Computed values

Compound & Symmetry & Case & Functional & Remark & Result & experimental value \\
\hline
cubic perovskite CsHgF3 & - & - & r2SCAN meta-GGA & - & mean atomic volume 19.4 Å3/atom & volume 19.09 Å³/atom (diffraction) \\
GaB2N2P & I-4m2 & - & MACE-MPA-0 (machine-learned potential) & - & wavenumber of the lowest-lying optical phonon at the Brillouin zone centre (negative if imaginary) 170.8 cm-1 & - \\
Na4H3I & Pm-3m & - & DFT (PBEsol) & - & volumetric mass density 2.070 g/cm³; mean NN distance 2.813 Å; a-axis lattice constant 5.625 Å; mean separation ⟨d⟩ between iodine and its 6 closest neighbors 2.813 Å; mean separation ⟨d⟩ between hydrogen and its 6 closest neighbors 2.813 Å & - \\
BaSr2Al3Ge3H3 & R3 & - & DFT (PBEsol) & - & hole effective mass (harmonic mean over directions) 0.748 m0; GH 41.12 GPa; modulus of elasticity (Hill average) 97.57 GPa; highest Γ-point phonon frequency of the simulation cell 1224 cm-1; enthalpy of mixing ΔH_mix from the P3m1 end members BaAlGeH and SrAlGeH 2.073 meV/atom; polycrystalline Poisson's ratio ν (Hill average) 0.186 & - \\
ZrSnS4 & P2/m & two-dimensional crystal, 1L nanosheet & PET-MAD-S 1.6+D3(BJ) (machine-learned potential) & - & energy of cleavage 0.32 J m-2 & - \\
ordered Mg0.5Zn0.5O & P3m1 & +1.5% (0001) biaxial strain, out-of-plane dimension fixed & DFT (PBEsol) & - & strain energy per atom 4.168 meV/atom; direction-averaged in-plane stress σip (positive for tension) 4.489 GPa & - \\
Fe2GeSe4 & P-42m & - & r2SCAN meta-GGA & - & volumetric mass density 4.97 g/cm³; energy relative to the most stable decomposition products 21 meV/atom; atomization energy per atom 3.68 eV/atom; electronic DOS g(EF) 0.03 per eV per atom & Fe2GeSe4 (orthorhombic, Pnma): density 5.42 g/cm³ (X-ray density) \\
LiAl7 & Fm-3m & - & r2SCAN meta-GGA & - & formation energy from the elements -0.03 eV/atom & - \\
ZrSiO4 & F-43m & - & DFT-LDA & - & calculated min. direct gap 4.825 eV & - \\
rutile SnO2 & - & initially in the rutile phase & HSE06 hybrid DFT & - & calculated E_gap 2.36 eV & band gap 3.5 eV (approximate) \\
LiBaRh & R-3m & - & r2SCAN meta-GGA & the magnetic order is undecided & magnetization M 0.00 μ_B/atom & - \\
ordered Sc0.5In0.5N & Imma & - & PBE0+D3(BJ)-ATM & doubtful: it includes the strain energy of another functional's geometry & energy relative to the R-3m ordering 14.53 meV/atom & - \\
La4NiMn3O12 & R-3 & - & r²SCAN+U & - & volumetric mass density 6.80 g/cm³; energy relative to the most stable decomposition products 2 meV/atom & - \\
Rb2BeSe2 & Ibam & - & r²SCAN+rVV10 & - & mean atomic volume 28.8 Å3/atom & - \\
Li & Im-3m & -1.6% biaxial strain in the (001) plane & WC & - & D(E) averaged from about 0.2 eV below to about 0.2 eV above EF 0.481 states/eV per atom; mean Fermi velocity ⟨vF⟩ 8.381 10⁵ m/s; free-carrier plasma energy averaged over all directions 6.727 eV; in-plane Drude plasma frequency 6.742 eV; intraband plasma frequency ωp (E ∥ c) 6.697 eV; (ρλ)_avg over directions 9.423 10⁻¹⁶ Ω m² & unstrained Li (Im-3m): plasma energy 6.4 eV (by fitting optical data) \\
NiB & Pnma & - & PET-OMAD-S (machine-learned potential) & without LO-TO splitting & highest-frequency Γ mode without LO–TO splitting 782 cm-1 & - \\